Simulation summary

Crystal  Symmetry  System  Theory  Calculated E_gap [eV]  lab value
potassium thallium telluride (KTlTe3)  #9  -  HSE06  1.46  -
Bi2S2ICl  #25  -  HSE06+D3  1.79  -
Ba-Zn-Al compound BaZn2Al2  #139  -  r2SCAN  0.00  -
sodium calcium yttrium fluoride (NaCaYF6)  #143  -  DD-RSH-CAM with spin-orbit coupling  13.58  -
La4O5F2  #166  -  r2SCAN  4.40  -
LaFeO3  Im-3  -  r2SCAN+U  2.76  -
α-thorium dicarbide  #15  -  r2SCAN+rVV10  0.00  band gap = 0 eV (metallic, no gap)
chalcopyrite silver indium ditelluride  -  -  r2SCAN  0.55  band gap = 0.96 eV (chalcopyrite)
Li4NF  #125  -  HSE06  2.81  -
sodium calcium phosphide (NaCaP)  #38  -  HSE06  1.94  -
α-quartz silicon(IV) oxide  -  under biaxial strain of -1.2% in the (0001) plane  r2SCAN  6.54  unstrained SiO2 (quartz, P3121): band gap = 9.0 eV (approximate)
rubidium lithium sulfide (RbLiS)  #129  -  evGW0  4.92  -
cesium palladium hydride (CsPdH4)  #63  -  r2SCAN+rVV10  0.00  -
zincblende gallium monophosphide  #216  -  HSE06  2.27  band gap = 2.25 eV (p-type)
Ba(BF4)F  #143  -  HSE06  9.26  -
calcium magnesium phosphide (CaMg2P2)  #164  -  HSE06@PBE  2.14  -
indium gallium arsenide (InGa2As3)  #156  -  HSEsol  0.61  -
magnesium mercury sulfide (MgHgS2)  #115  (001) plane strained biaxially by +2%, remaining dimensions unchanged  LDA  0.96  -
SrAgTeF  #129  at the lattice parameters of BaAgTeF  HSE06@PBE  2.01  -
divanadium pentoxide  #43  -  r2SCAN+rVV10  2.94  V2O5 (layered bulk V2O5, Pmmn): optical gap = 2.35 eV (optical measurement from earlier literature)
iridium platinum boride (Ir2Pt7B)  #160  -  r2SCAN  0.00  -
RuAsS  #43  -  HSE06  1.03  RuAsS (arsenopyrite type, P21/c): optical gap = 1.2 eV (298 K, approximate, diffuse reflectance)
cubic diamond (carbon)  -  -  LDA  4.31  band gap = 5.4 eV (diamond, 300 K)
B3 aluminum monophosphide  -  under biaxial strain of -0.8% in the (110) plane  HSE06@PBE  2.21  unstrained AlP (F-43m): band gap = 2.42 eV (298 K)
AlN  F-43m  -2% biaxial strain in the (111) plane  r2SCAN  3.87  unstrained AlN (zinc blende, F-43m): band gap = 5.34 eV (indirect)
potassium lithium selenide (KLiSe)  #129  -  HSE06  3.68  -
Nb-Pt-In-Sn compound Nb2Pt3InSn2  #44  -  r2SCAN  0.00  -
orthorhombic ferrous disulfide  -  -  PBEsol  0.87  -
copper zinc oxide (Cu2ZnO2)  #21  -  HSE06  1.29  -
CaInSeBr3  #156  -  HSE06  2.55  -
calcium zinc nitride (Ca2ZnN2)  #139  under biaxial strain of +0.8% in the (001) plane  PBEsol  0.71  unstrained Ca2ZnN2 (crystalline Ca2ZnN2, I4/mmm): band gap = 1.6 eV (powder)
Sr-Mg-Ag compound SrMg2Ag  #63  -  r2SCAN  0.00  -